## AlB2-type tantalum diboride
PET-MAD-S 1.6 (machine-learned potential) results
remark: without LO-TO splitting
top optical phonon: 831 cm-1

## Li2ZnAl in Fm-3m, No. 225
r²SCAN, for the best-conducting or the mean polarisation results
energy of the lowest plasmon for the best-conducting or the mean polarisation: 12.21 eV

## Pb2Pt5O12 in R-3, No. 148
r²SCAN+rVV10 results
computed band gap: 0.23 eV

## AgHg4O4F in C2/c, No. 15
DFT (r2SCAN) results
density: 10.12 g/cm³
energy above competing phases: 11 meV/atom
cohesive energy: 2.24 eV/atom

## LTB (Li2B4O7) in Pmn2_1, No. 31
DFT (r2SCAN) results
density: 2.69 g/cm³
energy above competing phases: 78 meV/atom
cohesive energy: 6.19 eV/atom
measured: Li2B4O7 (I41cd): density = 2.45 g/cm³ (single crystal)

## rock-salt indium monotelluride
r²SCAN+rVV10 results
net moment: 0.00 μB/atom

## vacancy-ordered double perovskite cesium tin(IV) chloride, under biaxial strain of -1% in the (001) plane
HSE06@PBE results
computed smallest direct gap: 3.973 eV
measured: unstrained Cs2SnCl6 (Fm-3m): optical gap = 4.89 eV (powder, diffuse reflectance)

## L12 Pd3Au
DFT (PBEsol) results
highest zone-centre vibration of the computed cell: 210.8 cm⁻¹
energy of mixing from Pd and Au in the Fm-3m structure: -46.23 meV/atom

## Si3GeSn2 in Imm2, No. 44
DFT (PBEsol) results
computed gap between filled and empty levels: 0.108 eV

## wurtzite beryllium oxide in P6_3mc, No. 186
GW (G0W0 from PBEsol) results
computed band gap: 10.37 eV
measured: band gap = 10.6 eV (wurtzite)

## tetragonal cesium superoxide
DFT (PBEsol) results
density of states within about 0.2 eV of the Fermi level: 2.098 states/eV per atom
mean Fermi velocity: 0.981 10⁵ m/s
elastic constant C11: 32.47 GPa
elastic constant C12: 25.62 GPa
elastic constant C13: 5.43 GPa
elastic constant C33: 69.00 GPa

## NbVB in Fmmm
DFT (PBE) results
net moment: 0.00 μB/atom

## Hf12SeS2 in R-3, No. 148
DFT (r2SCAN) results
net moment: 0.00 μB/atom

## CaAlSiH in P3m1, No. 156, under biaxial strain of -2% in the (0001) plane
revPBE+D3(BJ) results
computed smallest direct gap: 1.400 eV

## Ag in Fm-3m
DFT (r2SCAN) results
volume: 17.3 Å³/atom
measured: volume = 17.06 Å³/atom (diffraction)

## Si3O4F4 in I-42d
DFT (r2SCAN) results
density: 0.70 g/cm³
energy above competing phases: 29 meV/atom
cohesive energy: 5.79 eV/atom